manganese ditelluride (P-3m1); r²SCAN+rVV10; compression modulus 36 GPa; vs experimental value: MnTe2 (Pa-3): bulk modulus 34.6 GPa (high-pressure neutron powder diffraction)
Ba3Cu6SiGe2 (C2/c); HSEsol; DOS within ~0.4 eV of E_F 0.327 states/eV per atom
TiTaSbO6 (P-31c); r2SCAN meta-GGA; energy spacing of the two uppermost valence bands 1.27 eV
MgCd2ZnSO3 (Pm); GGA-PBEsol; compression modulus 98 GPa
Na2SrP4O12 (P4/nbm); r2SCAN meta-GGA; bulk modulus divided by modulus of rigidity 1.59; longitudinal sound velocity v_L 6.09 km s⁻¹; transverse elastic wave velocity v_t 3.56 km s⁻¹; average sound velocity 3.95 km s⁻¹; characteristic Debye temperature Θ 503 K; minimum lattice thermal conductivity κ_min 1.3 W/m-K
V3Mo2Pd (P4/mmm); r2SCAN meta-GGA; density of states at the Fermi energy 0.73 per eV per atom
arsenic selenide (P-1), Al atom occupying an As lattice site (AlAs), site 2i at 0.39 0.69 0.67, in the growth that favours it most; r²SCAN+rVV10 with HSE06 band edges (remark: further charges may be stable); E_form (E_F at midgap) 1.41 eV
CuAu-ordered copper gallium disulfide; r2SCAN meta-GGA; a 3.718 Å; lattice parameter c 5.371 Å; mass density 4.414 g/cm^3; average distance from each atom to its closest neighbor 2.288 Å; vs experimental value: CuGaS2 (chalcopyrite, I-42d): density 4.35 g/cm³
ScRh2PtB (P4/mmm); r2SCAN meta-GGA; dip position in the reflection spectrum 620 nm; dip reflectivity R_dip 54 %
CaNi4As3 (P4/mmm); r2SCAN meta-GGA; unscreened plasma frequency 4.5 eV; rms Fermi velocity √⟨v_F²⟩ 0.41 ×10⁶ m/s; logarithmic average phonon frequency ω_log 12 meV; ħω̄_2 16 meV; electron-phonon coupling constant λ times mean square phonon energy 140 meV²; phonon energy at 50% of the integrated e-ph coupling strength λ 11 meV
Zr3NiCu2Al3 (P-62m); rMS-RPBEl; formation energy from the elements -0.6 eV/atom
phosphorus (R-3m); r²SCAN+rVV10; χ (monolayer) 4.26 eV; monolayer thickness t (top to bottom atomic plane) 1.23 Å; monolayer strain on release from the crystal -5.8 %; d_interlayer (bulk) 3.04 Å; shortest interlayer contact 2.76 Å
In3GaP3Sb (Pmm2); r2SCAN meta-GGA; min. optical phonon freq. at Γ (imag. as negative) 45.33 cm^-1; average κ_L at 300 K 13.94 W/m-K; directionally averaged lattice thermal conductivity at 300 K without isotope scattering 14.05 W/m-K
KErO2 (R-3m), +0.8% uniaxial strain along [0001]; GGA-PBEsol (remark: doubtful: the run may have ended in a false, metastable or unconverged electronic or spin state); DOS within ~0.2 eV of E_F 1.429 states/eV per atom; mean Fermi speed 0.480 10⁵ m/s; DOS spin polarization near E_F -100 %
SmBi2O4Br (P4/mmm); r2SCAN meta-GGA; Froehlich coupling parameter of the electron polaron 1.46; stabilisation energy of the electron polaron 63 meV; electron-polaron mass m_pol 0.36 m_0; Fröhlich α (holes) 2.94; binding energy of the hole polaron 132 meV; mean energy of the longitudinal polar phonons 43 meV
germanium phosphide (Cmc21), on the lattice of SiP; r²SCAN+D3(BJ); average distance from each atom to its closest neighbor 2.304 Å; ⟨d⟩ from the Ge site to its 4 NNs 2.340 Å
α-PbO2-type zinc difluoride, holes in the valence band; HSE06 + spin-orbit coupling; absolute Seebeck coefficient S(T = 600 K) at doping level N = 1e+18 cm⁻³ 917 μV K⁻¹; absolute Seebeck coefficient S(T = 600 K) at doping level N = 1e+19 cm⁻³ 719 μV K⁻¹; absolute Seebeck coefficient S(T = 600 K) at doping level N = 1e+20 cm⁻³ 520 μV K⁻¹; absolute Seebeck coefficient S(T = 600 K) at doping level N = 1e+21 cm⁻³ 321 μV K⁻¹
1T-silicon ditelluride, +2% uniaxial strain along [11-20], other dimensions held; HSE06+D3(BJ); min. optical phonon freq. at Γ (imag. as negative) 85.88 cm^-1
La3PdGe3 (Imm2); r2SCAN meta-GGA; compression modulus 70 GPa
BaCa(BO3)F (Cm), electrons; r²SCAN + spin-orbit coupling; max. power factor/τ (T = 300 K) 3.1 ×10¹⁰ W/(m K² s); max. power factor/τ (T = 600 K) 8.3 ×10¹⁰ W/(m K² s); max. power factor/τ (T = 900 K) 14 ×10¹⁰ W/(m K² s)
leiteite zinc metaarsenite, Li atom occupying a Zn lattice site (LiZn), in the growth that favours it most; r²SCAN+rVV10 with HSE06 band edges (remark: further charges may be stable); defect formation energy at the valence band maximum (q = 0) 1.61 eV; defect formation energy at the valence band maximum (q = -1) 2.81 eV
FeCoPt2Ni3 (P2/m); GGA-PBEsol; formation energy from the elements 0.0 eV/atom
BiSc2OsO8 (Cmmm); r2SCAN meta-GGA; calculated direct band gap 0.28 eV; calculated band gap including spin-orbit coupling 0.22 eV
R-3m Sb2Te3(0001) on P63/mmc WSe2(0001); r²SCAN+rVV10; work of separation (WoS) 0.270 J/m²; shortest interatomic distance across the interface 3.60 Å; interfacial dipole 0.0104 eV
Ag2BaS2(0001)/rhombohedral molybdenum disulfide (0001) interface; r²SCAN+rVV10 with HSE06 band edges; valence-band edge of the film above that of the substrate 0.31 eV; conduction-band edge of the film above that of the substrate 0.89 eV
Sr2GaSbO6 (I4/m), O vacancy (VO), site 4e at 0 0 0.25; r²SCAN with HSE06 band edges (remark: further charges may be stable); (+/2+) level relative to the valence band maximum 2.37 eV; (+/2+) level's depth below the conduction band minimum 0.87 eV; (0/+) level relative to the valence band maximum 2.43 eV; (0/+) level's depth below the conduction band minimum 0.81 eV
La5Ga2 (C2/c); r²SCAN+D3(BJ); V/N 30 Å^3/atom
C5H6Br2N2 (Cmce); r²SCAN+rVV10; CBM effective mass 7.60 m_0
BaSrLaCa3 (I4/mmm); optB88-vdW; DOS within ~0.4 eV of E_F 1.425 states/eV per atom; mixing energy relative to BaSr2Ca3 and BaLa2Ca3 in the P4/mmm structure 16.99 meV atom⁻¹
Y2FePt3Ge4 (P-4m2); r2SCAN meta-GGA; Fermi-level DOS projected onto Y 4d orbitals (per eV per Y atom) 0.52; Fermi-level DOS projected onto Fe 3d orbitals (per eV per Fe atom) 1.14; Fermi-level DOS projected onto Pt 5d orbitals (per eV per Pt atom) 0.22; Fermi-level DOS projected onto Ge 4s orbitals (per eV per Ge atom) 0.045; Fermi-level DOS projected onto Ge 4p orbitals (per eV per Ge atom) 0.27
YMg2 (Fd-3m); r2SCAN meta-GGA; V/N 26 Å^3/atom; vs experimental value: YMg2 (P63/mmc): volume 25.65 Å³/atom (diffraction)
HfHTeBr (R3m); r²SCAN+rVV10; formation energy from the elements -1.0 eV/atom